Calculated properties

formula, space group, system, functional, mean atomic volume [Å3/atom], lab value
rhombohedral CsCuF₆, R3̄, ε_biax = +1% in the (101̄0) plane, HSE06, 18.2, -
trigonal Hf₁₅Ti₁₆MnAl₁₆, P3̄m1, -, r²SCAN, 18.0, -
rhombohedral GdAuAl₄Ge₂, R3̄m, -, SevenNet-l3i5 (machine-learned potential), 20.4, -
monoclinic AlTiSe₃, C2/m, -, r²SCAN+rVV10, 23.0, -
orthorhombic BaIn₂Ge₂, Pnma, -, r²SCAN, 28.4, -
Zn2CuAs, Fm-3m, -, r²SCAN-L, 15.6, -
MnNi9In2, P4/mmm, -, r²SCAN, 12.2, -
trigonal RbTaTeO₆, P3̄1c, -, r²SCAN, 17.0, -
rhombohedral Li₄Mg, R3̄m, -, r²SCAN+rVV10, 21.0, -
rhombohedral MgAl₂Te₄, R3̄m, -, rev-vdW-DF2, 31.2, -
monoclinic CsRbTiSe₂S, C2/m, -, r²SCAN+rVV10, 34.5, -
tetragonal BaCu₂O₂, I4₁/amd, -, r²SCAN, 16.5, volume = 16.48 Å³/atom (diffraction)
orthorhombic TiPdGe, Pnma, ε_biax = -1% in the (100) plane, MACE-MPA-0 (machine-learned potential), 15.6, "unstrained TiPdGe (P-62m): volume = 15.52 Å³/atom (293 K, diffraction)"
trigonal PdAuNiSn₂, P3m1, -, PBEsol, 18.1, -
CdHg3STe3, R3m, -, r²SCAN, 32.9, -
YScIn2N4, P2/m, +1.2% biaxial strain in the (001) plane, r²SCAN, 13.1, -
Fr3YLu2S6, C2/m, at 2 GPa, PET-MAD-S 1.6 (machine-learned potential), 28.0, -
Sr4Sn5W2O12, P1, no spin, r²SCAN, 17.8, -
La2Pd2Si, Immm, -, r²SCAN, 22.3, -
RbDyGeBr6, P312, -, r²SCAN+rVV10, 36.3, -
tetragonal B₃N₂P, I4̄m2, under 10 GPa, rSCAN, 7.4, -
calcium-ferrite-type CaGa₂O₄, Pnma, -, r²SCAN, 10.3, CaGa2O4 (P21/c): volume = 13.29 Å³/atom (diffraction)
triclinic InPd₄BiSb₂, P1, -, PBEsol, 20.4, -
orthorhombic CuBiTe, Pmn2₁, -, r²SCAN, 25.5, -